Cs2NaScP2 (Ibam) by r²SCAN+rVV10 -> C_V,m at 50 K 59.4 J/(mol K), C_V,m at 100 K 100.8 J/(mol K), C_V,m at 200 K 132.0 J/(mol K), C_V,m at 298 K 141.0 J/(mol K), C_V,m at 600 K 147.6 J/(mol K), C_V,m at 1000 K 148.8 J/(mol K)
a-Ge25Sb38Te37 (at.%) by r²SCAN+rVV10 (remark: a learned potential made the glass) -> phonon contribution to the entropy at room temperature 5.60 k_B per atom, phonon zero-point energy 20.1 meV/atom
TaO (Pm-3m) by r2SCAN -> energy above the convex hull 23 meV/atom, atomisation energy per atom 7.56 eV per atom, Fermi-level density of states 0.27 per eV per atom, γ_band 1.26 mJ/(mol K²), volumetric mass density 13.17 g/cm^3, spin-orbit-corrected formation energy per atom -2.155 eV per atom
trigonal Mn2PdO6 (manganese palladium oxide) (P-31m) by r²SCAN+U+rVV10 -> vibrational entropy at 50 K 6.3 J/(mol K), vibrational entropy at 100 K 23.4 J/(mol K), vibrational entropy at 200 K 72.9 J/(mol K), vibrational entropy at 298 K 126.0 J/(mol K), vibrational entropy at 600 K 253.8 J/(mol K), vibrational entropy at 1000 K 360.9 J/(mol K)
tetragonal intermetallic FePd3 (I4/mmm) by r2SCAN -> energy above the convex hull 0.0 meV/atom, atomisation energy per atom 4.40 eV per atom, Fermi-level density of states 0.54 per eV per atom, γ_band 5.04 mJ/(mol K²), volumetric mass density 10.82 g/cm^3 [experiment: FePd3 (Pm-3m): Sommerfeld coefficient = 32.68 mJ/(mol K²) (atomically ordered alloy)]
cubic intermetallic Pd3Cd (Pm-3m) by PBEsol+DMFT -> Sommerfeld coefficient 6.560 mJ/(mol K²)
Fe5Co2 (I4/mmm) by r2SCAN -> energy above the convex hull 59 meV/atom, atomisation energy per atom 4.77 eV per atom, Fermi-level density of states 0.42 per eV per atom, γ_band 6.93 mJ/(mol K²), volumetric mass density 8.19 g/cm^3
monoclinic Sc2Pd2Ga3Ge (scandium palladium gallium germanide) (Cm) by r2SCAN -> energy above the convex hull 15 meV/atom, atomisation energy per atom 4.36 eV per atom, Fermi-level density of states 0.26 per eV per atom, γ_band 4.88 mJ/(mol K²), volumetric mass density 7.24 g/cm^3
B2 LaTl by r2SCAN -> energy above the convex hull 0.0 meV/atom, atomisation energy per atom 3.54 eV per atom, Fermi-level density of states 0.72 per eV per atom, γ_band 3.40 mJ/(mol K²), volumetric mass density 9.06 g/cm^3, spin-orbit-corrected formation energy per atom -0.594 eV per atom
tetragonal Hf4GaSb (hafnium gallium antimonide) (P4/mcc) by r2SCAN -> energy above the convex hull 73 meV/atom, atomisation energy per atom 5.61 eV per atom, Fermi-level density of states 0.39 per eV per atom, γ_band 5.52 mJ/(mol K²), volumetric mass density 12.08 g/cm^3, spin-orbit-corrected formation energy per atom -0.471 eV per atom
hexagonal cobalt monogermanide (CoGe) (P6/mmm) by PBEsol+DMFT -> Sommerfeld coefficient 2.126 mJ/(mol K²)
orthorhombic intermetallic Ho5Bi3 (Pnma) by r²SCAN+rVV10 (remark: 4f levels left out) -> energy above the convex hull 0.0 meV/atom, Fermi-level density of states 0.65 per eV per atom, γ_band 12.32 mJ/(mol K²), volumetric mass density 10.66 g/cm^3, spin-orbit-corrected formation energy per atom -0.831 eV per atom
Pd2Sn (Pnma) by r2SCAN -> C_V,m at 50 K 33.0 J/(mol K), C_V,m at 100 K 57.6 J/(mol K), C_V,m at 200 K 69.6 J/(mol K), C_V,m at 298 K 72.6 J/(mol K), C_V,m at 600 K 74.1 J/(mol K), C_V,m at 1000 K 74.7 J/(mol K)
tetragonal Sr2As (strontium arsenide) (I4/mmm) by r²SCAN+rVV10 -> vibrational entropy at 50 K 23.1 J/(mol K), vibrational entropy at 100 K 59.1 J/(mol K), vibrational entropy at 200 K 105.9 J/(mol K), vibrational entropy at 298 K 134.7 J/(mol K), vibrational entropy at 600 K 186.3 J/(mol K), vibrational entropy at 1000 K 224.4 J/(mol K)
β-pentalithium aluminate (Li5AlO4) by r2SCAN -> vibrational entropy at 50 K 2 J/(mol K), vibrational entropy at 100 K 16 J/(mol K), vibrational entropy at 200 K 70 J/(mol K), vibrational entropy at 298 K 129 J/(mol K), vibrational entropy at 600 K 270 J/(mol K), vibrational entropy at 1000 K 389 J/(mol K)
monoclinic Ag2HgSnTeSe3 (Cm) by r²SCAN+rVV10 -> energy above the convex hull 33 meV/atom, atomisation energy per atom 2.87 eV per atom, Fermi-level density of states 0.005 per eV per atom, γ_band 0.096 mJ/(mol K²), volumetric mass density 6.47 g/cm^3, spin-orbit-corrected formation energy per atom -0.227 eV per atom
Sc2Cu4Ga3 (Cmce) by r2SCAN -> energy above the convex hull 67 meV/atom, atomisation energy per atom 3.93 eV per atom, Fermi-level density of states 0.51 per eV per atom, γ_band 10.80 mJ/(mol K²), volumetric mass density 6.73 g/cm^3
BaPbSi2O6 (Cmcm) by r²SCAN, harmonic, at constant volume -> constant-volume heat capacity at 298 K (r2SCAN, harmonic approximation) 177 J/(mol K)
hexagonal SrPdP (strontium palladium phosphide) (P63/mmc) by r2SCAN -> C_V,m at 50 K 27.9 J/(mol K), C_V,m at 100 K 51.3 J/(mol K), C_V,m at 200 K 66.6 J/(mol K), C_V,m at 298 K 70.8 J/(mol K), C_V,m at 600 K 73.8 J/(mol K), C_V,m at 1000 K 74.4 J/(mol K)
rhombohedral Mn3Fe3Si2 (manganese iron silicide) (R3m) by r2SCAN -> C_V,m at 50 K 26.4 J/(mol K), C_V,m at 100 K 89.6 J/(mol K), C_V,m at 200 K 156.0 J/(mol K), C_V,m at 298 K 177.6 J/(mol K), C_V,m at 600 K 193.6 J/(mol K), C_V,m at 1000 K 197.6 J/(mol K)
tetragonal intermetallic HfTiAu (P4/nmm) by r2SCAN -> energy above the convex hull 75 meV/atom, atomisation energy per atom 5.20 eV per atom, Fermi-level density of states 0.53 per eV per atom, γ_band 3.72 mJ/(mol K²), volumetric mass density 12.52 g/cm^3, spin-orbit-corrected formation energy per atom -0.399 eV per atom
TiSi2C3 (Pmm2) by PBEsol -> lowest zone-center optical phonon frequency (negative if imaginary) 126.8 1/cm, linear CTE α_avg (300 K) 2.102 ×10⁻⁶ K⁻¹, average Grüneisen parameter at room temperature 0.547, C_P(T = 300 K) 92.82 J/(mol K), S(298.15 K) 71.46 J/(mol K)
Y2Fe5Ni3B2 (P6mm) by r2SCAN -> energy above the convex hull 21 meV/atom, atomisation energy per atom 5.11 eV per atom, Fermi-level density of states 0.39 per eV per atom, γ_band 11.0 mJ/(mol K²), volumetric mass density 7.03 g/cm^3
rhombohedral Hf2CN (R-3m) by PBEsol, harmonic, at constant volume -> PBEsol harmonic phonon heat capacity C_V at 298 K 76.8 J/(mol K)
tetragonal CaY3Si8 (calcium yttrium silicide) (P-4m2) by r2SCAN -> energy above the convex hull 66 meV/atom, atomisation energy per atom 4.84 eV per atom, Fermi-level density of states 0.35 per eV per atom, γ_band 9.7 mJ/(mol K²), volumetric mass density 3.74 g/cm^3
trigonal vanadium hemicarbide (V2C) (P-3m1) by r²SCAN, harmonic, at constant volume -> constant-volume heat capacity at 298 K (r2SCAN, harmonic approximation) 54.0 J/(mol K) [experiment: V2C (phase not stated): heat capacity = 55.9 J/(mol K) (298.15 K)]
tetragonal intermetallic ScPt6Cu (P4/mmm) by r2SCAN -> energy above the convex hull 10 meV/atom, atomisation energy per atom 5.87 eV per atom, Fermi-level density of states 0.95 per eV per atom, γ_band 17.92 mJ/(mol K²), volumetric mass density 17.58 g/cm^3, spin-orbit-corrected formation energy per atom -0.593 eV per atom
Zr6Ir5Cu (Immm) by r2SCAN -> energy above the convex hull 96 meV/atom, atomisation energy per atom 6.90 eV per atom, Fermi-level density of states 0.83 per eV per atom, γ_band 23.4 mJ/(mol K²), volumetric mass density 12.28 g/cm^3, spin-orbit-corrected formation energy per atom -0.758 eV per atom
hexagonal intermetallic CaSc2Zn6 (P6/mmm) by r2SCAN -> energy above the convex hull 40 meV/atom, atomisation energy per atom 2.44 eV per atom, Fermi-level density of states 0.51 per eV per atom, γ_band 10.89 mJ/(mol K²), volumetric mass density 5.31 g/cm^3
a-(HfO2)0.712(ZrO2)0.241(Al2O3)0.047 by r²SCAN+rVV10 (remark: a learned potential made the glass) -> phonon contribution to the entropy at room temperature 2.33 k_B per atom, phonon zero-point energy 69.5 meV/atom
orthorhombic intermetallic Co2AgAl (Fmmm) by PBEsol+DMFT -> Sommerfeld coefficient 71.00 mJ/(mol K²)
rhombohedral platinum monosilicide (PtSi) (R-3m) by r2SCAN -> energy above the convex hull 61 meV/atom, atomisation energy per atom 5.80 eV per atom, Fermi-level density of states 0.28 per eV per atom, γ_band 1.32 mJ/(mol K²), volumetric mass density 11.46 g/cm^3, spin-orbit-corrected formation energy per atom -0.615 eV per atom [experiment: PtSi (orthorhombic, Pnma): density = 12.4 g/cm³ (298 K); PtSi (Pnma): formation enthalpy = -120 kJ/mol (298.15 K)]